Computed values

PBEsol+DMFT run on FeCuSb(11-20) slab [R3m, rhombohedral], 6.1 Å film (remark: doubtful: the cells may differ in a second way, such as a distortion that only some of them made, so their differences needn't come from the stated change) finished: largest persistent d-electron local moment in the paramagnet = 2.450 μB, largest instantaneous d-shell magnetic moment = 2.678 μB
r²SCAN+rVV10 run on TmPrRb2S4 [P2/m, monoclinic] finished: hole mass along the a-axis = 0.64 m0, effective hole mass parallel to b = 0.67 m0, effective mass of holes along c* = 3.9 m0
r²SCAN run on HfRuSi [P-62m] finished: calculated Eg = 0.00 eV
r²SCAN run on Ga2Au5Ag [Immm, orthorhombic] finished: stiffness coefficient c44 = 23.4 GPa, stiffness coefficient c55 = 17.2 GPa, stiffness coefficient c66 = 27.6 GPa
r²SCAN+rVV10 run on monolayer Sb2Te3 on 1T-TaS2 finished: unrelaxed work of separation W_sep = 0.296 J/m^2, interfacial spacing = 3.31 Å, WF of the contact = 5.20 eV, VL shift on addition of the two-dimensional layer = -0.323 eV
r²SCAN run on Ga2FeSe2S2 [C2, monoclinic] finished: Fe 3d orbital occupancy per atom = 6.4, DOS-weighted average of E − E_VBM over occupied Fe 3d states = -3.11 eV, Ga 4s orbital occupancy per atom = 1.0, DOS-weighted average of E − E_VBM over occupied Ga 4s states = -8.16 eV, Ga 4p orbital occupancy per atom = 1.7, Se 4p orbital occupancy per atom = 4.6
r²SCAN run on Al6Fe6Ti [Immm, orthorhombic] finished: shear modulus of elasticity = 95.8 GPa, Young modulus = 233 GPa, Poisson's ratio (μ) = 0.21, density = 5.19 g/cc, incompressibility K = 136 GPa, universal anisotropy index A^U = 0.77
r²SCAN+rVV10 run on CsAgO(110)/SrWO4(001) stack finished: work of separation = 0.421 J/m^2, shortest film–substrate distance = 2.60 Å, interfacial dipole = -1.87 eV
r²SCAN run on Ni2HfSc [Amm2, orthorhombic] finished: optical reflectivity R at 450 nm = 50 %, optical reflectivity R at 550 nm = 53 %, optical reflectivity R at 633 nm = 56 %, optical reflectivity R at 650 nm = 56 %
derived from the RPA on the spins' coupling (on r²SCAN+U's orbitals) run on CoHPO3·H2O [Pca21] (remark: too small to rank the orders) finished: ΔE_RPA = E(FM) − E(lowest antiparallel order) = 0.0 meV per magnetic atom
r²SCAN run on AuPd8La3 [R3m, rhombohedral] finished: density of states at the Fermi energy including spin-orbit interaction = 0.30 per eV per atom
strained cells' stresses (r²SCAN+rVV10) run on sulvanite-type VCu3Te4 finished: P-wave modulus M as provided to AMSET = 67 GPa
r²SCAN with spin–orbit coupling run on Co2Ba6ON6 [R-3, rhombohedral] finished: spin-only magnetisation = 0.22 T
r²SCAN run on eta-carbide-type Ni2Ti4O, Hf(Ti) center (16-fold site), 1 in 16 (remark: doubtful) finished: substitutional energy = 0.14 eV
HSE run on PdCo2La6, (11-20)-oriented film, about 14 Å thick ({10-10} on the underlying hexagonal axes), with Y for the outermost La finished: calculated Eg = 0.00 eV
r²SCAN run on Y3Pd3In2Sn [Amm2] finished: EFG tensor eigenvalue Vzz for In = -7.83 ×10²¹ V/m², EFG asymmetry parameter η at the In site = 0.13, unsigned quadrupole coupling constant (QCC) of In = 146 MHz, In NQR frequency ν_NQR (highest line) = 24.3 MHz, EFG tensor eigenvalue Vzz for Sn = -9.10 ×10²¹ V/m², EFG asymmetry parameter η at the Sn site = 0.41
r²SCAN run on InCo6Ge(101) slab [P4/mmm, tetragonal] finished: work function φ = 4.31 eV
r²SCAN+rVV10 run on C4H6Cl4Cu4N4 [P2_1/c, monoclinic] finished: stiffness coefficient c46 = -1.8 GPa
r²SCAN+rVV10 run on KI(110)/CuGaTe2(110) stack finished: work of separation = 0.240 J/m^2, shortest film–substrate distance = 2.76 Å, interfacial dipole = -0.994 eV
r²SCAN+U+rVV10 run on MoRbCl6 [Cm, monoclinic] finished: net spin moment = 0.00 Bohr magnetons per atom
r²SCAN with spin–orbit coupling run on Zn(NH3)CO3 [Pna2_1, orthorhombic], p-type transport finished: S at carrier concentration 1e+18 cm⁻³ and T = 900 K = 819 μV/K, S at carrier concentration 1e+19 cm⁻³ and T = 900 K = 621 μV/K, S at carrier concentration 1e+20 cm⁻³ and T = 900 K = 422 μV/K, S at carrier concentration 1e+21 cm⁻³ and T = 900 K = 224 μV/K
r²SCAN with spin–orbit coupling run on Bi2HoO4Cl [P4/mmm, tetragonal], conduction electrons finished: S at carrier concentration 1e+18 cm⁻³ and T = 900 K = -493 μV/K, S at carrier concentration 1e+19 cm⁻³ and T = 900 K = -298 μV/K, S at carrier concentration 1e+20 cm⁻³ and T = 900 K = -126 μV/K
r²SCAN run on HgGaTe2 [R-3m] finished: cell volume per atom = 26.6 Å³ per atom
r²SCAN run on FeB-type YNi [Pnma] finished: electrical resistivity along the a axis at 300 K = 29 micro-ohm cm, resistivity ρb at T = 300 K = 28 micro-ohm cm, ρ (I ∥ c) at 300 K = 59 micro-ohm cm
r²SCAN run on CaLaZnSi3 [Fmmm] finished: EFG tensor eigenvalue Vzz for Ca = 0.77 ×10²¹ V/m², EFG asymmetry parameter η at the Ca site = 0.14, unsigned quadrupole coupling constant (QCC) of Ca = 0.758 MHz, Ca NQR frequency ν_NQR (highest line) = 0.162 MHz, EFG tensor eigenvalue Vzz for La = 1.77 ×10²¹ V/m², EFG asymmetry parameter η at the La site = 0.50
r²SCAN+rVV10 run on C15H9BrN6O8 [P-1, triclinic] finished: mean atoms-in-molecules (AIM) basin volume for C = 9.7 Å³, mean atoms-in-molecules (AIM) basin volume for H = 4.9 Å³, mean atoms-in-molecules (AIM) basin volume for O = 15.8 Å³, mean atoms-in-molecules (AIM) basin volume for N = 8.1 Å³, mean atoms-in-molecules (AIM) basin volume for Br = 40.8 Å³
PET-MAD-S 1.6 (machine-learned potential) run on NaHgF3 [R3c] finished: lowest Γ-point phonon frequency excluding acoustic modes (imaginary reported as negative) = 75.18 cm^-1
HSE run on Cu3AsTe4 [P-43m] finished: calculated Eg = 0.00 eV
HSE06 with spin–orbit coupling run on Ti2Mg2BaO7 [Imm2, orthorhombic], p-type transport finished: peak relaxation-time-normalized power factor at 300 K = 14 ×10¹⁰ W/(m K² s), peak relaxation-time-normalized power factor at 600 K = 27 ×10¹⁰ W/(m K² s), peak relaxation-time-normalized power factor at 900 K = 39 ×10¹⁰ W/(m K² s)
r²SCAN run on WC-type MoP, +2% biaxial strain in the (11-20) plane, other dimensions held (remark: without LO-TO splitting) finished: ω_max(Γ) = 386 cm^-1 [lab value: unstrained MoP (P-6m2): highest zone-centre phonon 409 cm⁻¹ (single crystal, Raman at room temperature)]
r²SCAN+rVV10 run on Ta6O13(TeO3)2 [P63/m] finished: E_exf = 48.3 meV/Å^2, E_exfoliation = 60 meV atom⁻¹, rigid-layer exfoliation energy = 65.5 meV/Å^2, exfoliation energy E_exf referenced to a more stable stacking sequence = 50.0 meV/Å^2
r²SCAN+rVV10 run on Cd3K2Te4 [Pnma, orthorhombic] finished: K0 = 22 GPa